First-principles data

formula  space group  system  method  remark  result  measured
MnRu  Pm-3m  -  r²SCAN  -  interband ε2 (0.5 eV) 36; interband ε2 (0.75 eV) 24; interband ε2 (1 eV) 28; interband ε2 (1.25 eV) 38; interband ε2 (1.5 eV) 36; interband ε2 (2 eV) 25  -
Ca2MgIr2  Immm, No. 71  -  r²SCAN  -  elastic constant (C11) 135 GPa; elastic constant (C12) 89.2 GPa; elastic constant (C13) 35.7 GPa; elastic constant (C22) 137 GPa; elastic constant (C23) 60.6 GPa; elastic constant (C33) 109 GPa  -
MgHfN2  R-3m  -  r²SCAN shifted to the HSE06 gap  -  theoretical onset above band gap 1.28 eV; onset of direct absorption at 10 per μm 3.52 eV; direct absorption at 589 nm 0.00 per μm; efficiency of an ideal solar cell 0.5 μm thick by direct absorption 0.8 %  -
Pb2TeS  R-3m, No. 166  -  r²SCAN  -  density 7.81 g/cm³; energy above competing phases 24 meV/atom; cohesive energy 3.28 eV/atom  -
Y2SiBr2  R-3m, No. 166  -  r²SCAN+rVV10  -  formation energy -1.60 eV/atom  -
PdAl2  Fm-3m, No. 225  (001) biaxial strain, ε = +3.6%  optPBE-vdW  -  lowest optical phonon at the zone centre (negative if imaginary) 209.6 cm⁻¹  -
Ta2Ir2InSb  I-42d, No. 122  at a temperature of 600 K  r²SCAN  -  median free path (heat carriers) 34 nm; median speed (heat carriers) 2.3 km/s; median lifetime (heat carriers) 11 ps  -
BaPr2MnS5  I4/mcm, No. 140  -  r²SCAN  -  rms displacement along one axis at 0 K (Ba) 0.043 Å; rms displacement along one axis at 0 K (Pr) 0.036 Å; rms displacement along one axis at 0 K (Mn) 0.046 Å; rms displacement along one axis at 0 K (S) 0.057 Å  -
HfAlC2  P4/mmm, No. 123  -  HISS  -  lowest optical phonon at the zone centre (negative if imaginary) 193.1 cm⁻¹  -
Hf2Ge  I4/mcm, No. 140  (110) plane strained biaxially by +1.6%, remaining dimensions unchanged  WC  doubtful  density of states within about 0.2 eV of the Fermi level 0.427 states/eV per atom  -
ZrPt2Zn  Pmmn, No. 59  -  r²SCAN  -  field gradient Vzz (Zr) 1.87 ×10²¹ V/m²; field gradient's asymmetry (Zr) 0.00; quadrupole coupling size (Zr) 7.95 MHz; highest NQR line (Zr) 2.38 MHz; field gradient Vzz (Zn) -1.71 ×10²¹ V/m²; field gradient's asymmetry (Zn) 0.79  -
Cu2Co3Mn3O16  Cm  -  r²SCAN+U  -  electrons per atom (filled shells, Cu 3d) 9.0; band centre from the valence band top (filled shells, Cu 3d) -4.37 eV; electrons per atom (filled shells, Co 3d) 6.9; band centre from the valence band top (filled shells, Co 3d) -3.34 eV; electrons per atom (filled shells, Mn 3d) 4.8; band centre from the valence band top (filled shells, Mn 3d) -3.84 eV  -
diindium pentatelluride (In2Te5)  I4/m, No. 87  (001) biaxial strain, ε = -3%  HSE12s  -  volume 34.1 Å³/atom  unstrained In2Te5 (C2/c): volume = 35.19 Å³/atom (diffraction)
Ti2TaCo3  P4/mmm  -  r²SCAN  -  elastic constant (C11) 292 GPa; elastic constant (C12) 115 GPa; elastic constant (C13) 129 GPa; elastic constant (C33) 279 GPa; elastic constant (C44) 92.1 GPa; elastic constant (C66) 86.3 GPa  -
GdCmV2O8  I-4m2, No. 119  -  r²SCAN  -  electrons per atom (filled shells, Gd 5d) 1.1; band centre from the valence band top (filled shells, Gd 5d) -3.28 eV; electrons per atom (filled shells, Gd 4f) 7.1; band centre from the valence band top (filled shells, Gd 4f) -2.78 eV; electrons per atom (filled shells, Cm 6d) 1.1; band centre from the valence band top (filled shells, Cm 6d) -3.31 eV  -
Hf (0001)/MgO (001) (rock salt type)  -  -  r²SCAN+rVV10 with HSE06 band edges  -  electron barrier 2.42 eV  -
Tl4Hf5O12  P-3  -  r²SCAN+rVV10  -  density 9.57 g/cm³; energy above competing phases 126 meV/atom; cohesive energy 6.50 eV/atom  -
BiZn2RhO5  Pmc21  -  r²SCAN+rVV10  -  density 7.63 g/cm³; energy above competing phases 36 meV/atom; cohesive energy 4.24 eV/atom  -
Al7BN8  Cm  V on Al's site, site 4b at 0.34 0.24 0.17  HSE  -  transition level above valence band (+2/+1) 1.82 eV; transition level below conduction band (+2/+1) 3.24 eV; transition level above valence band (+1/0) 2.21 eV; transition level below conduction band (+1/0) 2.85 eV; transition level above valence band (0/-1) 4.12 eV; transition level below conduction band (0/-1) 0.94 eV  -
GaTeCl  Pnnm  -  G0W0 from r²SCAN, before the exciton  -  theoretical band gap by G0W0, before the exciton 3.40 eV  -
Zn3WO6  R-3, No. 148  -  r²SCAN  -  magnetic moment 0.00 μB/atom  -
C9H11N3O4  P2_1, No. 4  -  r²SCAN + SOC  -  r2SCAN gap with the coupling 2.06 eV  -
LaNiGa2  Cmmm, No. 65  -  r²SCAN  -  quadrupole coupling size (Ni) 13.1 MHz; highest NQR line (Ni) 6.61 MHz  -
KTlAg2I4  I222  -  r²SCAN+rVV10 shifted to the HSE06 gap  -  refractive index at long wavelengths 2.19; electronic permittivity 4.81; refractive index at 589 nm 2.33; birefringence at long wavelengths 0.157; birefringence at 589 nm 0.180; Abbe number 11  -
Tl2Sn2S3  C2/c, No. 15  -  r²SCAN+rVV10  -  field gradient Vzz (Tl) -9.67 ×10²¹ V/m²; field gradient's asymmetry (Tl) 0.81; field gradient Vzz (Sn) -18.8 ×10²¹ V/m²; field gradient's asymmetry (Sn) 0.63  -
WMo2Co2  I4mm  -  r²SCAN  -  density of states within about 0.2 eV of the Fermi level 0.483 states/eV per atom; spin polarisation near the Fermi level -45.70 %; largest spin moment on one atom 1.211 μB  -
HfPtAl  P-62m, No. 189  -  GGA-PBEsol  -  lattice constant a 7.087 Å; lattice constant c 3.554 Å  -
SrCaAuSn  F-43m  -  r²SCAN  -  formation energy -0.72 eV/atom  -
Al2ZnGeO6  R3  -  SevenNet-0 (machine-learned potential)  -  volume 9.4 Å³/atom  -
HgZnTe2  P-4m2, No. 115  at a temperature of 300 K  r²SCAN+rVV10  -  lattice thermal conductivity (a) 1.7 W/(m K); lattice thermal conductivity (b) 1.7 W/(m K); lattice thermal conductivity (c) 1.1 W/(m K)  -
Mg5Hg3  Cmmm, No. 65  -  HSE  -  density of states within about 0.2 eV of the Fermi level 0.298 states/eV per atom  -
Sc6MnBi2  P-62m  -  r²SCAN  -  formation energy -0.50 eV/atom  -